Simulation summary

We ran r²SCAN on tetragonal Mn$_{2}$Sr$_{2}$OTe$_{2}$F$_{2}$ in I4/mmm, No. 139 (-0.5% [110] uniaxial strain) and found that its frequency of the lowest Γ-point optical mode (negative values denote imaginary frequencies) is 70.33 1/cm.

We ran r²SCAN + SOC on monoclinic V$_{2}$P$_{2}$O$_{7}$ in C2/m, No. 12 and found that its orbital magnetic moment of vanadium with spins along the b axis is -0.029 Bohr magnetons.

When crystalline MoTaN2 on amorphous HfO2 with 7 O/nm² between them is calculated with r²SCAN with HSE06 band edges (remark: a learned potential made the glass; doubtful), the hole Schottky barrier is 2.94 eV.

When CdTlPSe in R3m is calculated with GAM, the formation energy per atom is -0.06 eV atom⁻¹.

When tetragonal Ge$_{3}$Si$_{2}$C in I$\bar{4}$m2, No. 119 (under biaxial strain of +1% in the (001) plane) is calculated with r²SCAN, the DOS near E$_{F}$ (about ±0.2 eV) is 0.023 states/eV per atom, the total energy per atom referenced to zero strain is 2.048 meV/atom and the average in-plane stress (tensile positive) is 1.869 GPa.

When Y2Pt4InGa in P-3m1 is calculated with GGA-PBEsol, the formation energy per atom is -0.99 eV atom⁻¹.

When amorphous Al75Hf10Zr10Si5 oxide is calculated with r²SCAN+rVV10 (remark: a learned potential made the glass), the average Born effective charge of Al is 2.84 e, the average Born effective charge of Hf is 4.57 e, the average Born effective charge of O is -1.97 e, the average Born effective charge of Si is 3.25 e and the average Born effective charge of Zr is 4.63 e.

When monoclinic PdPb$_{2}$Cl$_{6}$ in P2$_{1}$/c, No. 14 is calculated with r²SCAN+rVV10 shifted to the HSE06 gap, the refractive index in the long-wavelength limit is 2.17, the electronic dielectric constant is 4.72, the n(589 nm) is 2.29, the optical anisotropy Δn in the long-wavelength limit is 0.061, the birefringence at 589 nm is 0.108 and the V-number is 9.4.

We ran r²SCAN+rVV10 on Tl(0001) on HfO2(111) (baddeleyite structure) and found that its interfacial distance is 2.41 angstrom.

When cubic AlNiMnW in F$\bar{4}$3m, No. 216 is calculated with HSE (remark: without LO-TO splitting), the maximum zone-center phonon frequency (no LO-TO splitting) is 333 1/cm.

We ran r²SCAN on amorphous Co$_{25}$Ga$_{75}$ alloy (remark: a learned potential made the glass) and found that its density is 7.40 g/cm^3.

We ran r²SCAN on Ga on Zr's site next to Sc on Zr's site in monoclinic ZrO2 in P21/c and found that its relative energy of the most stable configuration found at 4.56 Å separation (q = -2, closest pair set to zero) is 0.01 eV.

We ran r²SCAN on monoclinic ZnCu$_{2}$La$_{8}$ in C2/m, No. 12 and found that its computed E$_{g}$ is 0.00 eV.

When trigonal Zn$_{7}$MgO$_{8}$ in P3m1, No. 156 is calculated with HSE, the computed E$_{g}$ is 2.80 eV.

We ran HSE on orthorhombic Y$_{5}$SbBi$_{4}$ in Immm, No. 71 and found that its DOS near E$_{F}$ (about ±0.2 eV) is 0.097 states/eV per atom.

We ran revTPSS on rhombohedral MgSr$_{4}$Se$_{5}$ in R$\bar{3}$m, No. 166 (remark: doubtful: it includes the strain energy of another functional's geometry) and found that its formation energy per atom is -1.99 eV atom⁻¹.

When monoclinic C$_{6}$H$_{3}$Cl$_{2}$NO$_{2}$ in P2$_{1}$/m, No. 11 is calculated with r²SCAN+D3(BJ), the atomic volume is 12.5 Å^3/atom. Experimentally, it has a volume of 13.26 Å³/atom (293 K, diffraction).

We ran r²SCAN on Er4PdGa12 in Im-3m and found that its per-atom electron population of the occupied Er(5d) states is 2.4, its erbium 5d band centre (filled states only, Fermi level at zero) is -2.88 eV, its per-atom electron population of the occupied Pd(4d) states is 9.2, its palladium 4d band centre (filled states only, Fermi level at zero) is -4.05 eV, its per-atom electron population of the occupied Ga(4s) states is 1.0 and its gallium 4s band centre (filled states only, Fermi level at zero) is -6.52 eV.

We ran r²SCAN+rVV10 on trigonal MoWMgN$_{4}$H$_{2}$ in P3m1, No. 156 and found that its rigidity modulus is 108 GPa and its modulus of elasticity in tension is 255 GPa.

We ran r²SCAN + SOC on free carriers (electrons) in orthorhombic Cu$_{2}$RbBr$_{3}$ in Cmcm, No. 63 and found that its thermopower S with 1e+18 carriers/cm³ at 300 K is -351 μV/K, its thermopower S with 1e+19 carriers/cm³ at 300 K is -166 μV/K and its thermopower S with 1e+20 carriers/cm³ at 300 K is -47 μV/K.

When hexagonal Al$_{3}$CoHf$_{2}$ in P6$_{3}$/mmc, No. 194 is calculated with r²SCAN, the real part of the dielectric function at 633 nm is 6.4 and the imaginary relative permittivity (2nk) at 633 nm is 22.

We ran HSE06 + SOC on free carriers (electrons) in orthorhombic YOF in Pnma, No. 62 and found that its peak thermoelectric power factor per relaxation time at 300 K for a thermopower magnitude of 100 μV/K or more is 3.1 ×10¹⁰ W/(m K² s).

When trigonal Ga$_{3}$AlSrBaO$_{8}$ in P3, No. 143 is calculated with rMS-RPBEl (remark: doubtful), the harmonic average of the effective mass of holes over crystal directions is 2.326 m_0.

We ran r²SCAN+rVV10 on monoclinic C$_{6}$H$_{11}$N$_{9}$O$_{10}$ in P2$_{1}$, No. 4 and found that its electron mass parallel to the b-axis is 8.2 m_0.

When a-Ga$_{2}$O$_{3}$-GeO$_{2}$-WO$_{3}$ (molar ratio 34.2:38.9:26.8) is calculated with r²SCAN+rVV10 (remark: a learned potential made the glass; the cells have voids), the density is 4.85 g/cm^3.

We ran r²SCAN on orthorhombic Zn$_{3}$MgSSe$_{3}$ in Pmm2, No. 25 and found that its mean electronic dielectric constant ε$_{∞}$ is 5.567 and its long-wavelength refractive index n$_{∞}$ averaged over polarisation directions is 2.360.

When CuMnCrS4 in Imma (at 600 K) is calculated with r²SCAN (remark: metallic, and in good metals electrons carry most of the heat; the lattice part leaves out scattering by electrons, so may be too high), the κ$_{L}$ is 6.8 W/mK, the isotope-pure lattice thermal conductivity (LTC) is 6.8 W/mK, the κ$_{ph}$ with boundary scattering for 100 nm grains is 3.8 W/mK, the lattice thermal diffusivity α$_{L}$ is 2.9 mm²/s, the volumetric heat capacity at constant volume is 2.36 MJ/(m³ K) and the anharmonic linewidth/frequency (heat-capacity-weighted, %) is 2.2.

When orthorhombic Fr$_{5}$IBr$_{4}$ in Immm, No. 71 is calculated with r²SCAN+rVV10, the hole eff. mass (b direction) is 0.43 m_0.

We ran GGA-PBEsol on tetragonal BiLi$_{2}$KS$_{4}$ in I$\bar{4}$2m, No. 121 and found that its frequency of the lowest Γ-point optical mode (negative values denote imaginary frequencies) is 78.50 1/cm.

We ran SevenNet-l3i5 (machine-learned potential) on tetragonal Hg$_{5}$SSe$_{4}$ in I4/mmm, No. 139 and found that its C$_{44}$ is 17.71 GPa, its ν (Hill average) is 0.377, its isotropic aggregate V$_{P}$ is 2.829 km s⁻¹, its v$_{t}$ (polycrystal) is 1.259 km s⁻¹ and its Θ$_{D}$ (elastic) is 146.5 K.

When tetragonal NbNaK$_{2}$Se$_{4}$ in I$\bar{4}$2m, No. 121 is calculated with PBEsol+DMFT, the largest long-lived d-shell local moment in the paramagnetic state is 0.063 Bohr magnetons and the largest unscreened (instantaneous) d-shell local moment is 1.661 Bohr magnetons.

When monoclinic AuAgRb$_{4}$P$_{2}$ in C2/m, No. 12 is calculated with r²SCAN+rVV10, the energy above the convex hull is 0.0 meV/atom, the cohesive energy is 2.66 eV atom⁻¹, the density is 4.87 g/cm^3 and the ΔH$_{f}$ (incl. SOC) is -0.486 eV atom⁻¹.